* orthorhombic Lu₂TlF₇ (Cmmm), (100)-oriented surface, 10.3 Å thick film: HSE calculated Eg (direct) 6.686 eV
* tetragonal BaAu₂O₄ (I4₁/a): HSE calculated Eg (direct) 3.191 eV
* GaAl5Sb6 (C222): HSE12 calculated Eg (direct) 1.795 eV
* orthorhombic Ga₄NP₂As (Pmm2), in the unit cell of Al₄NP₂As: r²SCAN0 calculated Eg (direct) 1.996 eV
* orthorhombic In₄AlAs₂Sb₃ (Imm2): Hartree-Fock+SOC calculated Eg (direct) 5.465 eV
* monoclinic Hg₂Zn₄TeSSe₄ (C2), applied [100]–[010] shear of +3.6%: HSE calculated Eg (direct) 1.235 eV, elastic strain energy 3.375 meV per atom, shear stress 1.180 GPa
* rhombohedral In₅GaAlN₇ (R3m), ε_[0001] = -1%, uniaxial: HSE calculated Eg (direct) 1.757 eV
* BeZn2Te3, (100) film, about 8 Å thick ({110} on the underlying cubic axes), with O for the outermost Te: HISS calculated Eg (direct) 2.335 eV
* In2Al4P3As3 (P3m1), on the lattice of Ga2Al4P3As3: r²SCANh calculated Eg (direct) 2.715 eV
* monoclinic KRb₅Cu₂Br₄ (C2/m): DD-PBE0+SOC calculated Eg (direct) 3.597 eV
* tetragonal ZnGa₂SnAs₄ (I4̄2m): r²SCAN50 calculated Eg (direct) 3.085 eV
* trigonal MgZn₃Se₃Te (P3m1), -1% isotropic strain within the (112̄0) plane: HSE calculated Eg (direct) 1.504 eV, elastic strain energy 1.507 meV per atom, mean in-plane stress (negative in compression) -0.949 GPa
* trigonal Cs₂KI₃ (P3̄m1): HSE03 calculated Eg (direct) 4.571 eV
* SiO2 (I41/amd): HLE17 calculated Eg (direct) 7.457 eV; vs measured: SiO2 (P42/mnm): optical gap 8.75 eV (single crystal, 290 K, optical absorption threshold)
* Ca4SSe3 (Cmmm), -3.6% biaxial strain in the (001) plane, other dimensions held: DD-RSH-CAM calculated Eg (direct) 3.327 eV
* 6H-Ba₄Ta₂O₉ (P6₃/m), ε_[11̄00] = -2.4%, uniaxial: LC-ωPBE calculated Eg (direct) 10.95 eV
* orthorhombic Y₂Ga₄AlBN₈ (Amm2): LDA calculated Eg (direct) 1.798 eV
* tetragonal KAlSe₂ (I4/mcm): B3LYP calculated Eg (direct) 4.419 eV, median photon energy of the optical transitions 7.447 eV
* monoclinic C₅H₁₀N₂Te₂ (C2/c), at 4 GPa: r²SCAN+D4 (remark: doubtful: the cell isn't fully relaxed) calculated Eg (direct) 1.473 eV
* trigonal Cd₂Mg₄S₃Se₃ (P3m1): HSE calculated Eg (direct) 2.490 eV, mh* (harmonic average over directions) 0.519 m_e
* tetragonal BeZn₄S₅ (I4̄m2): HSE calculated Eg (direct) 3.671 eV, mh* (harmonic average over directions) 0.439 m_e, polycrystalline shear modulus in the Voigt-Reuss-Hill approximation 38.96 GPa, Young's modulus E in the Hill approximation 100.4 GPa, C11 138.6 GPa, C12 34.31 GPa
* monoclinic CaBiSe₂Br (C2/m): DD-PBE0 calculated Eg (direct) 2.606 eV
* AgTl2GaF6 (P-3m1): ωB97X calculated Eg (direct) 9.789 eV
* rhombohedral KTlI₂ (R3̄m), at 6 GPa: DD-RSH-CAM calculated Eg (direct) 4.044 eV